First-principles data

crystal  symmetry  system  method  remark  result  observed
trigonal UAcYO<sub>6</sub>  P-31c  -  DFT (r2SCAN)  -  electrons per atom (filled shells, Y 4d) 1.1; band centre from the valence band top (filled shells, Y 4d) -2.18 eV; electrons per atom (filled shells, Ac 6d) 0.9; band centre from the valence band top (filled shells, Ac 6d) -2.27 eV; electrons per atom (filled shells, Ac 5f) 0.4; band centre from the valence band top (filled shells, Ac 5f) -1.60 eV  -
NaTiVF6  C2/c  -  r2SCAN+U  -  magnetisation 0.20 T  -
tetragonal AlFe<sub>5</sub>Nb<sub>2</sub>B<sub>2</sub>  P4/mbm  -  DFT (r2SCAN)  -  electrons per atom (filled shells, Nb 4d) 4.2; band centre from the Fermi level (filled shells, Nb 4d) -3.07 eV; electrons per atom (filled shells, Fe 3d) 6.9; band centre from the Fermi level (filled shells, Fe 3d) -2.03 eV; electrons per atom (filled shells, Al 3p) 2.4; band centre from the Fermi level (filled shells, Al 3p) -3.53 eV  -
orthorhombic BiCoLa<sub>3</sub>  Pnma  -  r2SCAN+rVV10  -  states at Fermi level with spin-orbit coupling 0.57 per eV per atom  -
Hf2Sb3Te  Cm  -  r2SCAN+rVV10  -  shear modulus 51.2 GPa; Young's modulus 128 GPa; Poisson ratio 0.25; density 9.58 g/cm³; hydrostatic bulk modulus 83.6 GPa; universal anisotropy index 0.65  -
monoclinic Ga<sub>3</sub>Pt<sub>2</sub>Sc<sub>2</sub>Ge  Cm  -  DFT (r2SCAN)  -  states at the Fermi level 0.24 per eV per atom  -
orthorhombic In<sub>7</sub>Ge<sub>5</sub>  Pmm2  -  r2SCAN+SOC  -  density of states within about 0.4 eV of the Fermi level 0.402 states/eV per atom  -
tetragonal Ba<sub>4</sub>KSb<sub>3</sub>O  I4/mcm  T/K = 300  r2SCAN+rVV10  -  lattice thermal conductivity within one 100 nm grain (a) 0.94 W/(m K); lattice thermal conductivity within one 100 nm grain (b) 0.94 W/(m K); lattice thermal conductivity within one 100 nm grain (c) 1.1 W/(m K)  -
rhombohedral C<sub>8</sub>H<sub>2</sub>Mn<sub>2</sub>O<sub>6</sub>  R-3  -  r2SCAN+rVV10  -  mean field temperature 103 K; Curie Weiss temperature -103 K; magnon bandwidth 11 meV; fastest magnon speed 3.8 km/s  -
tetragonal PbBaNa<sub>2</sub>O<sub>4</sub>  I-42m  -  DFT (r2SCAN)  -  electrons per atom (filled shells, Ba 5p) 5.9; band centre from the valence band top (filled shells, Ba 5p) -10.53 eV; electrons per atom (filled shells, Pb 6s) 1.0; band centre from the valence band top (filled shells, Pb 6s) -5.98 eV; electrons per atom (filled shells, Pb 6p) 1.0; band centre from the valence band top (filled shells, Pb 6p) -2.14 eV  -
Rb8Bi2Se  Immm  -  r2SCAN+rVV10  -  electron density of states mass 0.15 m_e; effective density of conduction states at 300 K 1.5e+18 per cm³; distance to the next conduction band 1.26 eV; hole mass 2.6 m_e; hole density of states mass 3.4 m_e; effective density of valence states at 300 K 1.6e+20 per cm³  -
cubic ordered ZnSe<sub>0.25</sub>S<sub>0.75</sub>  P-43m  antisite Se on the Zn sublattice  DD-RSH-CAM  -  zero phonon line (hole capture at charge -1) 2.53 eV; relaxation energy (hole capture at charge -1) 1.41 eV; mean phonon energy (hole capture at charge -1) 17 meV; lower bound on the Huang Rhys factor (hole capture at charge -1) 84.9; classical barrier to nonradiative capture (hole capture at charge -1) 0.23 eV; emission peak if radiative (hole capture at charge -1) 1.13 eV  -
rhombohedral ordered In<sub>0.5</sub>Al<sub>0.5</sub>Sb  R3m  Sb self-interstitial, in the growth environment that most promotes this defect  r2SCAN+rVV10 with HSE06 band edges  -  formation energy with Fermi level in mid gap 2.81 eV  -
cubic Pd<sub>4</sub>Cu<sub>3</sub>YO<sub>12</sub>  Im-3  -  r2SCAN+U  -  net moment 0.16 μB per atom  -
CrCoP2  Pmn21  -  DFT (r2SCAN)  -  elastic constant (C44) 128 GPa; elastic constant (C55) 95.0 GPa; elastic constant (C66) 118 GPa  -
GdScO3  Pnma  -  revPBE  -  volume 13.0 Å³ per atom  volume = 12.47 Å³/atom (diffraction)
rhombohedral Al<sub>4</sub>AuYSi<sub>2</sub>  R-3m  -  DFT (r2SCAN)  -  states at Fermi level with spin-orbit coupling 0.20 per eV per atom  -
Pb4MnSb3O13  Cm  -  r2SCAN+U  -  hole mass (at 5° from the normal to the ab plane) 3.3 m_e; hole mass (along b) 4.5 m_e; hole mass (at 5° from a) 12 m_e  -
K2NaNF6  Fm-3m  -  hybrid DFT (HSE06)  -  computed smallest direct gap 4.380 eV; hole mass (harmonic mean over directions) 6.253 m_e  -
triclinic C<sub>22</sub>H<sub>38</sub>F<sub>6</sub>MnN<sub>8</sub>O<sub>4</sub>P  P-1  -  r2SCAN+rVV10  -  nearest neighbours (Mn–O) 1.91 Å  -
hexagonal AuRb<sub>5</sub>As<sub>2</sub>  P6<sub>3</sub>/mmc  -  r2SCAN+rVV10  -  volume 37.5 Å³ per atom  -
BaTe(100) [Fm-3m] deposited on Ba<sub>2</sub>ZnSb<sub>2</sub>(010) [Ibam]  -  -  r2SCAN+rVV10  -  work of separation 0.760 J/m²; shortest distance across 3.45 Å; interface dipole 0.303 eV  -
triclinic C<sub>14</sub>H<sub>19</sub>CrNO<sub>2</sub>S<sub>2</sub>  P-1  -  r2SCAN+rVV10  -  mean Bader charge (N) -1.24 e; mean Bader charge (H) 0.04 e; mean Bader charge (Cr) 1.26 e; mean Bader charge (C) 0.13 e; mean Bader charge (O) -1.23 e; mean Bader charge (S) -0.10 e  -
tetragonal Pt<sub>2</sub>MnMgSr  I-4m2  -  DFT (r2SCAN)  not the ground state  lowest optical phonon at the zone centre (negative if imaginary) 88.00 cm⁻¹  -